compound & symmetry & system & functional & remark & net spin moment [μB per atom] & experiment \\
\hline
Na5CrBr8 & Cmmm & - & r2SCAN+U+rVV10 & - & 0.21 & - \\
Ag1 Ni3 Ru2 & #6 & - & HSEsol & - & 1.09 & - \\
Br8 Na1 Tc2 & #2 & - & r2SCAN+rVV10 & - & 0.00 & - \\
YCo3Ga2 & P6/mmm & - & DFT (r2SCAN) & - & 0.00 & - \\
Ca1 F6 Rh1 & #148 & - & hybrid DFT (HSE06) & doubtful: it relaxed to a cell whose proportions differ from the given one's by over 8% & 0.12 & - \\
Cs3PdF6 & P4/mnc & - & DFT (r2SCAN) & - & 0.00 & - \\
ScIrGe & Pnma & - & r2SCAN+rVV10 & - & 0.00 & - \\
Bi5 Nb4 O18 Rb1 & #8 & - & r2SCAN+rVV10 & - & 0.00 & - \\
Fe3 P4 Pt1 & #6 & - & DFT (r2SCAN) & - & 0.06 & - \\
Pt2 S10 Sn2 V1 & #164 & on the lattice of VSn2Pt2Se10 & TASK & - & 0.07 & - \\
Fe2 Pt1 Rh5 & #139 & +1.5% biaxial strain in the (001) plane & OFR2 & - & 0.98 & - \\
Ag1 F3 & #178 & - & DFT (r2SCAN) & - & 0.00 & - \\
As1 Bi1 Cr1 O6 & #5 & - & r2SCAN+U & - & 0.00 & - \\
K3Ni(CO3)(PO4) & Pmmn & - & r2SCAN+U & - & 0.00 & - \\
Br3 Cs1 Mn1 & #194 & -2% biaxial strain in the (0001) plane & hybrid DFT (HSE06) & not the ground state & 1.00 & - \\
Mn2 S1 Se2 & - & two-dimensional (2D) nanosheet, two layers, parallel, Se over Se & HSE12s & - & 1.60 & - \\
Co1 Ni6 Ta1 & #123 & - & DFT (r2SCAN) & - & 0.00 & - \\
Ag3 As3 I2 Sr4 & #160 & - & DFT (PBEsol) & - & 0.00 & - \\
Ce1 Co1 In5 & #123 & - & rev-vdW-DF2 & - & 0.13 & - \\
CdCr$_2$S$_4$ thiospinel & - & - & MS2 & - & 0.86 & net moment 0.857 μB/atom (at 2 K, by SQUID magnetometry, on a single crystal) \\
Ce1 Na1 Se2 & #166 & - & r2SCAN+rVV10 & - & 0.25 & - \\
GdCo2IrPt2 & Imma & - & PBEsol+U & - & 1.51 & - \\
Cu2 Hg2 Se5 Si1 & #20 & - & r2SCAN+rVV10 & - & 0.00 & - \\
B1 Nb11 Si11 W1 & #38 & - & DFT (r2SCAN) & - & 0.00 & - \\